{"compound": "BiAs2PS6", "space_group": "Pm", "method": "MS1", "remark": "doubtful: it includes the strain energy of another functional's geometry", "formation enthalpy [eV/atom]": -0.07}
{"compound": "SrPtSnGe2", "space_group": "I4mm", "method": "r2SCAN", "bulk modulus K [GPa]": 83}
{"compound": "BiZn4CsAs2", "space_group": "P4/mmm", "system": "uniaxial [001] strain of -2%", "method": "revTPSS", "theoretical Eg [eV]": 0.00}
{"compound": "Sb2Te3", "space_group": "Fdd2", "method": "r²SCAN+rVV10", "occupation n_5s per Sb atom": 1.9, "occupied Sb 5s band center relative to the Fermi level [eV]": -9.15, "occupation n_5p per Sb atom": 2.8, "occupation n_5s per Te atom": 1.9, "occupied Te 5s band center relative to the Fermi level [eV]": -11.16, "occupation n_5p per Te atom": 4.2}
{"compound": "La4Ir2Zn", "space_group": "Cm", "method": "r2SCAN", "remark": "metallic, and in good metals electrons carry most of the heat", "B/G": 3.85, "longitudinal sound velocity [km/s]": 2.80, "shear wave velocity [km/s]": 1.23, "vm [km/s]": 1.39, "θ_Debye [K]": 135, "minimal lattice thermal conductivity (k_min) [W/mK]": 0.31}
{"compound": "AgAlSn", "space_group": "P-1", "method": "r2SCAN", "N(EF) including spin-orbit coupling [per eV per atom]": 0.36}
{"compound": "Na3Li(CN2)2", "space_group": "R-3", "method": "r2SCAN", "theoretical Eg [eV]": 3.95}
{"compound": "CaSb2O6", "space_group": "C2/m", "method": "r2SCAN", "mean atomic volume [Å3/atom]": 14.0, "expt.": "CaSb2O6 (P-31m): volume 13.27 Å³/atom (294 K, diffraction)"}
{"compound": "Hf3Sc2N6", "space_group": "C2/m", "system": "neutral vacant N site", "method": "r2SCAN", "change in net magnetic moment per vacancy [μ_B]": 0.00}
{"compound": "Cu7Ir", "space_group": "P4/mmm", "method": "PET-OMAD-S (machine-learned potential)", "lowest zone-centre optic mode frequency (negative when imaginary) [cm^-1]": 110.1}
{"compound": "NiCu3F6", "space_group": "P-1", "method": "r²SCAN+U", "second-order elastic constant C24 [GPa]": 4.2, "second-order elastic constant C25 [GPa]": 12.1, "second-order elastic constant C26 [GPa]": 6.4, "second-order elastic constant C34 [GPa]": -0.3, "second-order elastic constant C35 [GPa]": 12.6, "second-order elastic constant C36 [GPa]": 8.7}
{"compound": "MgKCsCl4", "space_group": "P21/m", "method": "r²SCAN+rVV10", "mean atomic volume [Å3/atom]": 30.5}
{"compound": "Cs2NaYbCl6", "space_group": "Fm-3m", "system": "+2.4% biaxial strain in the (001) plane", "method": "SOGGA11-X", "remark": "4f levels left out", "theoretical Eg [eV]": 8.20, "expt.": "Cs2NaYbCl6 (Fm-3m): optical gap 4.12 eV (nanostructure, UV-vis absorption)"}
{"compound": "CuCo4La", "space_group": "P-6m2", "method": "r2SCAN", "R at λ = 450 nm [%]": 53, "R at λ = 550 nm [%]": 59, "R at λ = 633 nm [%]": 60, "R at λ = 650 nm [%]": 61}
{"compound": "Sr3BN3", "space_group": "P4/mmm", "system": "calculated at 300 K", "method": "r2SCAN", "lattice thermal conductivity along the a axis within a single 100 nm grain [W/mK]": 4.2, "lattice contribution to the thermal conductivity along b within one grain of size 100 nm [W/mK]": 4.2, "single-grain lattice thermal conductivity κl (c axis, 100 nm grain) [W/mK]": 2.6}
{"compound": "NdBO3(100) (Pnma) deposited on LiB3O5(210) (Pna21)", "method": "r²SCAN+rVV10", "interface separation energy [J/m²]": 1.38, "shortest nearest-neighbor distance across the interface [Å]": 1.46, "interfacial dipole [eV]": -1.15}